First-principles data

Within r2SCAN+rVV10 shifted to the HSE06 gap, FrCdAuS2 (space group Cmme) is found to have a refractive index extrapolated to infinite wavelength of 2.28, a high-frequency relative permittivity of 5.21, an optical constant n at 589 nm of 2.40, an optical anisotropy Δn in the long-wavelength limit of 0.078, a birefringence at 589 nm of 0.088 and an Abbe's number of 15.
Within r2SCAN+rVV10 shifted to the HSE06 gap, CdGa2Po4 (space group I-4) is found to have a refractive index extrapolated to infinite wavelength of 3.46, a high-frequency relative permittivity of 11.9, an optical constant n at 589 nm of 4.41, an optical anisotropy Δn in the long-wavelength limit of 0.048, a birefringence at 589 nm of 0.036 and a photon energy at which the direct absorption coefficient reaches 1 μm⁻¹ of 0.81 eV.
Within r2SCAN shifted to the HSE06 gap, AgAuF6 (space group R-3) is found to have a refractive index extrapolated to infinite wavelength of 2.99, a high-frequency relative permittivity of 8.93, an optical constant n at 589 nm of 2.42, an optical anisotropy Δn in the long-wavelength limit of 0.101, a birefringence at 589 nm of 0.176 and a photon energy at which the direct absorption coefficient reaches 1 μm⁻¹ of 1.73 eV.
Mn2AtCl3 (space group P-3m1) was studied in r2SCAN+U+rVV10 shifted to the HSE06 gap, where its refractive index extrapolated to infinite wavelength equals 1.96, its high-frequency relative permittivity equals 3.82, its optical constant n at 589 nm equals 2.01, its optical anisotropy Δn in the long-wavelength limit equals 0.012, its birefringence at 589 nm equals 0.013 and its Abbe's number equals 25.
Within r2SCAN+rVV10 shifted to the HSE06 gap, C3H7ClN8 (space group P-1) is found to have a refractive index extrapolated to infinite wavelength of 1.76, a high-frequency relative permittivity of 3.08, an optical constant n at 589 nm of 1.79, an optical anisotropy Δn in the long-wavelength limit of 0.366, a birefringence at 589 nm of 0.397 and an Abbe's number of 34.
C4H10N4S2 (space group P21/c) was studied in r2SCAN+rVV10 shifted to the HSE06 gap, where its refractive index extrapolated to infinite wavelength equals 1.76, its high-frequency relative permittivity equals 3.11, its optical constant n at 589 nm equals 1.80, its optical anisotropy Δn in the long-wavelength limit equals 0.286, its birefringence at 589 nm equals 0.318 and its Abbe's number equals 29.
Within r2SCAN+rVV10 shifted to the HSE06 gap, SbNS2Cl6 (space group Immm) is found to have a refractive index extrapolated to infinite wavelength of 2.11, a high-frequency relative permittivity of 4.44, an optical constant n at 589 nm of 2.28, an optical anisotropy Δn in the long-wavelength limit of 0.701, a birefringence at 589 nm of 0.979 and a photon energy at which the direct absorption coefficient reaches 1 μm⁻¹ of 3.08 eV.
Within r2SCAN+rVV10 shifted to the HSE06 gap, RbDyGeBr6 (space group P312) is found to have a refractive index extrapolated to infinite wavelength of 1.92, a high-frequency relative permittivity of 3.67, an optical constant n at 589 nm of 1.99, an optical anisotropy Δn in the long-wavelength limit of 0.043, a birefringence at 589 nm of 0.058 and an Abbe's number of 18.
BaSbO2I (space group Cmcm) was studied in r2SCAN+rVV10 shifted to the HSE06 gap, where its refractive index extrapolated to infinite wavelength equals 2.09, its high-frequency relative permittivity equals 4.37, its optical constant n at 589 nm equals 2.16, its optical anisotropy Δn in the long-wavelength limit equals 0.093, its birefringence at 589 nm equals 0.098 and its Abbe's number equals 23.
C12H14O6 (space group P2_1/c) was studied in r2SCAN+rVV10 shifted to the HSE06 gap, where its refractive index extrapolated to infinite wavelength equals 1.74, its high-frequency relative permittivity equals 3.04, its optical constant n at 589 nm equals 1.81, its optical anisotropy Δn in the long-wavelength limit equals 0.265, its birefringence at 589 nm equals 0.340 and its Abbe's number equals 11.
CsRbZn2Sb2 (space group P-3m1) was studied in r2SCAN+rVV10 shifted to the HSE06 gap, where its refractive index extrapolated to infinite wavelength equals 2.96, its high-frequency relative permittivity equals 8.77, its optical constant n at 589 nm equals 3.38, its optical anisotropy Δn in the long-wavelength limit equals 0.995, its birefringence at 589 nm equals 1.275 and its photon energy at which the direct absorption coefficient reaches 1 μm⁻¹ equals 1.27 eV.
Within r2SCAN+U+rVV10 shifted to the HSE06 gap, Ca2PbFeCl8 (space group P2/m) is found to have a refractive index extrapolated to infinite wavelength of 1.83, a high-frequency relative permittivity of 3.34, an optical constant n at 589 nm of 1.87, an optical anisotropy Δn in the long-wavelength limit of 0.073, a birefringence at 589 nm of 0.082 and an Abbe's number of 30.
Ca2AgWO6 (space group P2_1/c) was studied in r2SCAN shifted to the HSE06 gap, where its refractive index extrapolated to infinite wavelength equals 2.66, its high-frequency relative permittivity equals 7.05, its optical constant n at 589 nm equals 2.18, its optical anisotropy Δn in the long-wavelength limit equals 0.309, its birefringence at 589 nm equals 0.230 and its photon energy at which the direct absorption coefficient reaches 1 μm⁻¹ equals 1.64 eV.
PaOBr (space group R-3m) was studied in r2SCAN+rVV10 shifted to the HSE06 gap, where its refractive index extrapolated to infinite wavelength equals 3.49, its high-frequency relative permittivity equals 12.2, its optical constant n at 589 nm equals 2.78, its optical anisotropy Δn in the long-wavelength limit equals 0.627, its birefringence at 589 nm equals 2.222 and its photon energy at which the direct absorption coefficient reaches 1 μm⁻¹ equals 1.06 eV.
Within r2SCAN shifted to the HSE06 gap, CsNa3Li12Ge4O16 (space group I4/m) is found to have a refractive index extrapolated to infinite wavelength of 1.65, a high-frequency relative permittivity of 2.74, an optical constant n at 589 nm of 1.67, an optical anisotropy Δn in the long-wavelength limit of 0.002, a birefringence at 589 nm of 0.003 and an Abbe's number of 51.
Within r2SCAN+rVV10 shifted to the HSE06 gap, Ca5GeBr12 (space group C2/m) is found to have a refractive index extrapolated to infinite wavelength of 1.88, a high-frequency relative permittivity of 3.55, an optical constant n at 589 nm of 1.94, an optical anisotropy Δn in the long-wavelength limit of 0.049, a birefringence at 589 nm of 0.055 and an Abbe's number of 23.
Within r2SCAN+rVV10 shifted to the HSE06 gap, BiPS4 (bismuth thiophosphate) (space group P2_1/c) is found to have a refractive index extrapolated to infinite wavelength of 2.67, a high-frequency relative permittivity of 7.10, an optical constant n at 589 nm of 2.90, an optical anisotropy Δn in the long-wavelength limit of 0.257, a birefringence at 589 nm of 0.332 and an Abbe's number of 8.4.
Within r2SCAN+U shifted to the HSE06 gap, Na4Co7O14 (space group P-6) is found to have a refractive index extrapolated to infinite wavelength of 2.35, a high-frequency relative permittivity of 5.51, an optical constant n at 589 nm of 2.58, an optical anisotropy Δn in the long-wavelength limit of 0.430, a birefringence at 589 nm of 0.589 and a photon energy at which the direct absorption coefficient reaches 1 μm⁻¹ of 2.52 eV.
Hg3GeSe2F6 (space group P-3m1) was studied in r2SCAN+rVV10 shifted to the HSE06 gap, where its refractive index extrapolated to infinite wavelength equals 2.11, its high-frequency relative permittivity equals 4.43, its optical constant n at 589 nm equals 2.20, its optical anisotropy Δn in the long-wavelength limit equals 0.153, its birefringence at 589 nm equals 0.177 and its Abbe's number equals 16.
TlF (thallium fluoride) (space group Pbcm) was studied in r2SCAN+rVV10 shifted to the HSE06 gap, where its refractive index extrapolated to infinite wavelength equals 2.13, its high-frequency relative permittivity equals 4.55, its optical constant n at 589 nm equals 2.23, its optical anisotropy Δn in the long-wavelength limit equals 0.050, its birefringence at 589 nm equals 0.072 and its Abbe's number equals 15. When it is measured, the refractive index is 2.055 (at 589 nm).
Cs2MnBr4 (cesium tetrabromomanganate(II)) (space group Pnma) was studied in r2SCAN+U+rVV10 shifted to the HSE06 gap, where its refractive index extrapolated to infinite wavelength equals 1.72, its high-frequency relative permittivity equals 2.97, its optical constant n at 589 nm equals 1.75, its optical anisotropy Δn in the long-wavelength limit equals 0.019, its birefringence at 589 nm equals 0.021 and its Abbe's number equals 34.
Within r2SCAN+rVV10 shifted to the HSE06 gap, LiBaGaSb2 (space group I-4m2) is found to have a refractive index extrapolated to infinite wavelength of 4.11, a high-frequency relative permittivity of 16.9, an optical constant n at 589 nm of 3.95, an optical anisotropy Δn in the long-wavelength limit of 0.773, a birefringence at 589 nm of 0.450 and a photon energy at which the direct absorption coefficient reaches 1 μm⁻¹ of 0.37 eV.
Within r2SCAN+U+rVV10 shifted to the HSE06 gap, Cs2MoBrCl5 (space group I4mm) is found to have a refractive index extrapolated to infinite wavelength of 1.92, a high-frequency relative permittivity of 3.68, an optical constant n at 589 nm of 2.03, an optical anisotropy Δn in the long-wavelength limit of 0.057, a birefringence at 589 nm of 0.128 and a photon energy at which the direct absorption coefficient reaches 1 μm⁻¹ of 2.52 eV.
SnS (tin monosulfide) (space group R3m) was studied in r2SCAN+rVV10 shifted to the HSE06 gap, where its refractive index extrapolated to infinite wavelength equals 5.95, its high-frequency relative permittivity equals 35.4, its optical constant n at 589 nm equals 4.76, its optical anisotropy Δn in the long-wavelength limit equals 0.124, its birefringence at 589 nm equals 0.122 and its photon energy at which the direct absorption coefficient reaches 1 μm⁻¹ equals 0.28 eV. Experiment gives SnS (Pnma) an electronic permittivity of 14 (single crystal, along c, 300 K, oscillator fit to polarised far-infrared reflectivity). Experiment gives SnS (orthorhombic) a refractive index of 3.6 (single crystal, infrared, extrapolated to zero wavelength, excluding lattice and free-carrier parts, infrared reflection).